DFT results

GGA-PBEsol predicts that Hg2ZnTe3 (P3m1) has a lowest zone-center optical phonon frequency (negative if imaginary) of 20.10 cm^-1, an average linear thermal expansion coefficient at 300 K of 5.626 ×10⁻⁶ K⁻¹, an average Grüneisen parameter at 300 K of 0.591, a Cp(300 K) of 146.70 J/(mol K) and an entropy at 298.15 K of 297.00 J/(mol K).
GGA-PBEsol predicts that AgAl3 (Pm-3m) has a lowest zone-center optical phonon frequency (negative if imaginary) of 97.31 cm^-1, an average linear thermal expansion coefficient at 300 K of 22.30 ×10⁻⁶ K⁻¹, an average Grüneisen parameter at 300 K of 2.562, a Cp(300 K) of 99.24 J/(mol K) and an entropy at 298.15 K of 139.16 J/(mol K).
PET-OMAD-S (machine-learned potential) predicts that Ga3AlP4 (R3m) has a lowest zone-center optical phonon frequency (negative if imaginary) of 60.68 cm^-1, an average linear thermal expansion coefficient at 300 K of 4.462 ×10⁻⁶ K⁻¹, a linear thermal expansion coefficient perpendicular to the c axis at 300 K of 3.989 ×10⁻⁶ K⁻¹, a c-axis coefficient of thermal expansion (CTE) at 300 K of 5.408 ×10⁻⁶ K⁻¹, an average Grüneisen parameter at 300 K of 0.598 and a Cp(300 K) of 173.60 J/(mol K).
GGA-PBEsol predicts that zircon lutetium orthovanadate (LuVO4) has a lowest zone-center optical phonon frequency (negative if imaginary) of 89.87 cm^-1, an average linear thermal expansion coefficient at 300 K of 3.834 ×10⁻⁶ K⁻¹, an average Grüneisen parameter at 300 K of 0.686, a Cp(300 K) of 112.20 J/(mol K) and an entropy at 298.15 K of 122.34 J/(mol K). As measured, LuVO4 (I41/amd) has a linear thermal expansion coefficient of 6.34 10⁻⁶/K (zircon, 298 to 1273 K, average over axes, high-temperature XRD).
PET-OMAD-S (machine-learned potential) gives ScGaPAs (No. 160) a lowest zone-center optical phonon frequency (negative if imaginary) of 44.85 cm^-1, an average linear thermal expansion coefficient at 300 K of 2.505 ×10⁻⁶ K⁻¹, an average Grüneisen parameter at 300 K of 0.303, a Cp(300 K) of 91.44 J/(mol K) and an entropy at 298.15 K of 128.96 J/(mol K).
PET-OMAD-S (machine-learned potential) gives Ga2AsN (No. 115) a lowest zone-center optical phonon frequency (negative if imaginary) of 109.3 cm^-1, an average linear thermal expansion coefficient at 300 K of 9.701 ×10⁻⁶ K⁻¹, a linear thermal expansion coefficient perpendicular to the c axis at 300 K of -8.127 ×10⁻⁶ K⁻¹, a c-axis coefficient of thermal expansion (CTE) at 300 K of 45.36 ×10⁻⁶ K⁻¹, an average Grüneisen parameter at 300 K of 1.393 and a Cp(300 K) of 87.08 J/(mol K).
GGA-PBEsol predicts that AuCu3-type YIn3 has a lowest zone-center optical phonon frequency (negative if imaginary) of 95.67 cm^-1, an average linear thermal expansion coefficient at 300 K of 17.44 ×10⁻⁶ K⁻¹, an average Grüneisen parameter at 300 K of 1.906, a Cp(300 K) of 101.68 J/(mol K) and an entropy at 298.15 K of 176.84 J/(mol K). Experimentally, it has a linear thermal expansion coefficient of 18.2 10⁻⁶/K (293 K, X-ray diffraction).
GGA-PBEsol predicts that VRuSi (F-43m) has a lowest zone-center optical phonon frequency (negative if imaginary) of 211.2 cm^-1, an average linear thermal expansion coefficient at 300 K of 6.458 ×10⁻⁶ K⁻¹, an average Grüneisen parameter at 300 K of 1.493, a Cp(300 K) of 71.10 J/(mol K) and an entropy at 298.15 K of 84.78 J/(mol K).
GGA-PBEsol gives cubic lithium antimonide (Li3Sb) a lowest zone-center optical phonon frequency (negative if imaginary) of 179.7 cm^-1, an average linear thermal expansion coefficient at 300 K of 31.67 ×10⁻⁶ K⁻¹, an average Grüneisen parameter at 300 K of 1.523, a Cp(300 K) of 91.44 J/(mol K) and an entropy at 298.15 K of 107.76 J/(mol K).
PET-OMAD-S (machine-learned potential) gives fluorite CdF2 (Fm-3m) (at 5 GPa) a lowest zone-center optical phonon frequency (negative if imaginary) of 246.3 cm^-1, an average linear thermal expansion coefficient at 300 K of 15.81 ×10⁻⁶ K⁻¹, an average Grüneisen parameter at 300 K of 2.168, a Cp(300 K) of 68.37 J/(mol K) and an entropy at 298.15 K of 79.53 J/(mol K). Measurements on CdF2 (Fm-3m) at ambient pressure find a linear thermal expansion coefficient of 21.3 10⁻⁶/K (295 K, X-ray diffraction), a heat capacity of 66.9 J/(mol K) (298.15 K) and a standard entropy of 77.4 J/(mol K) (single crystal, 298 K). Measurements on CdF2 (fluorite, Fm-3m) at ambient pressure find a Grüneisen parameter of 2.446 (295 K).
GGA-PBEsol predicts that LaIr2Si2 (No. 139) has a lowest zone-center optical phonon frequency (negative if imaginary) of 115.5 cm^-1, an average linear thermal expansion coefficient at 300 K of 7.079 ×10⁻⁶ K⁻¹, an average Grüneisen parameter at 300 K of 1.577, a Cp(300 K) of 114.60 J/(mol K) and an entropy at 298.15 K of 148.75 J/(mol K).
GGA-PBEsol gives In2GaSb3 (I-4m2) a lowest zone-center optical phonon frequency (negative if imaginary) of 34.74 cm^-1, an average linear thermal expansion coefficient at 300 K of 5.592 ×10⁻⁶ K⁻¹, an average Grüneisen parameter at 300 K of 0.617, a Cp(300 K) of 144.96 J/(mol K) and an entropy at 298.15 K of 256.44 J/(mol K).